DFT results

With r2SCAN+rVV10, we obtain for uranium oxytelluride (P4/nmm) a calculated density of 10.44 g cm⁻³, a cohesive energy of 6.20 eV atom⁻¹ and a total DOS at the Fermi energy of 0.17 per eV per atom. As measured, it has a density of 10.55 g/cm³ (tetragonal).
With GW (G₀W₀@PBEsol), we obtain for wurtzite boron nitride (applied [11-20]–[0001] shear of +2.25%) a calculated smallest valence-to-conduction band gap at the same k-point of 10.23 eV. In the lab, BN (hexagonal (layered), P63/mmc) shows a smallest direct gap of 6.42 eV (film, 300 K, photocurrent excitation spectroscopy).
Calculations on rock salt tin antimonide (Fm-3m) with PBE+rVV10L yield a compression modulus of 55 GPa.
Calculations on CrTi6C4Al (P-6m2) ((0001) biaxial strain, ε = -0.5%) with r2SCAN meta-GGA yield an atomic volume of 12.5 Å³/atom.
With r2SCAN meta-GGA, we obtain for KPF6 (R-3) a calculated density of 2.96 g cm⁻³, an energy above the lowest-energy combination of other phases of -193 meV atom⁻¹ and a cohesive energy of 4.19 eV atom⁻¹. In experiments on KPF6 (phase not stated), the density is 2.55 g/cm³ (298 K).
With r2SCAN meta-GGA, we obtain for Ga2CrReO8 (Cmmm) an atomic volume of 10.4 Å³/atom.
With DFT (PBEsol), we obtain for half-Heusler LiCdN a longitudinal wave velocity of the polycrystalline aggregate of 4.846 km s⁻¹, a vt (polycrystal) of 2.271 km s⁻¹ and a ΘD (elastic) of 328.1 K.
Calculations on Co2Ge2Si (P-3m1) with r2SCAN meta-GGA yield a net magnetization of 0.00 Bohr magnetons per atom.
With SevenNet-l3i5 (machine-learned potential), we obtain for Pd3In2PCl (R3m) a G_VRH of 19.24 GPa, a Hill Young's modulus EH of 52.47 GPa, an elastic stiffness c11 of 97.46 GPa, an elastic stiffness c12 of 52.41 GPa, an elastic stiffness c13 of 42.26 GPa and an elastic stiffness c33 of 107.7 GPa.
With PBEsol0, we obtain for rock-salt SrTe (Fm-3m) a calculated smallest valence-to-conduction band gap at the same k-point of 3.863 eV. Measurements on it find a smallest direct gap of 3.6 eV (optical spectroscopy).
Calculations on hexagonal tungsten disilicide (P6422) with DFT (PBE) yield a calculated bandgap energy of 0.00 eV. In experiments on WSi2 (hexagonal, P6222), the band gap is 0.4 eV (film, resistivity vs temperature).
Calculations on Zn(OH)F (Pnma) with r2SCAN+rVV10 yield a formation enthalpy of -1.82 eV atom⁻¹.
With DFT (PBEsol), we obtain for α-molybdenum diboride (under 16 GPa) a product of resistivity and electron mean free path in the ab plane of 5.364 10⁻¹⁶ Ω m² and a ρλ along the c-axis of 4.310 10⁻¹⁶ Ω m².
Calculations on Mg2AlB4 (Immm) with r2SCAN meta-GGA yield an atomic volume of 10.4 Å³/atom.
Calculations on Ca2InS2I3 (C2/m) with r2SCAN+rVV10 yield a formation enthalpy of -1.56 eV atom⁻¹.
Calculations on GaTeI (P3m1) with r2SCAN+rVV10 yield an effective hole mass mh* along the direction of largest mass of 2.65 m0, a splitting between the top two valence bands at the VBM of 0.00 eV, a minimum CB to CB+1 separation ΔE_min around the CBM of 2.82 eV and a smallest energy separation to the next band among states near the valence band maximum of 0.00 eV.
With r2SCAN+rVV10, we obtain for HfGeF8 (Cccm) an atomic volume of 13.2 Å³/atom.
With r2SCAN meta-GGA, we obtain for Hf3B2N2 (R-3m) a calculated density of 12.74 g cm⁻³, an energy above the lowest-energy combination of other phases of 28 meV atom⁻¹, a cohesive energy of 7.39 eV atom⁻¹ and a total DOS at the Fermi energy of 0.20 per eV per atom.
Calculations on a (100)-oriented surface of KAg2Si2 (I4/mmm) with DFT (PBE) yield a surface energy of 0.47 J/m^2.
With DFT-LDA, we obtain for RuSi2 (Fm-3m) an atomic volume of 14.7 Å³/atom.
Calculations on Na2ThGe2O7 (P-1) with r2SCAN meta-GGA yield a calculated density of 4.87 g cm⁻³, an energy above the lowest-energy combination of other phases of 40 meV atom⁻¹ and a cohesive energy of 5.43 eV atom⁻¹.
Calculations on Na2Pb2O3 (I213) with r2SCAN meta-GGA yield a calculated density of 6.97 g cm⁻³, an energy above the lowest-energy combination of other phases of 32 meV atom⁻¹ and a cohesive energy of 3.69 eV atom⁻¹.
Calculations on KScF4 (P2/c) with r2SCAN meta-GGA yield an atomic volume of 16.8 Å³/atom. In the lab, KScF4 (C2/m) shows a volume of 16.71 Å³/atom (293 K, diffraction).
With r2SCAN meta-GGA, we obtain for CsK4F5 (I4/m) a formation enthalpy of -2.89 eV atom⁻¹.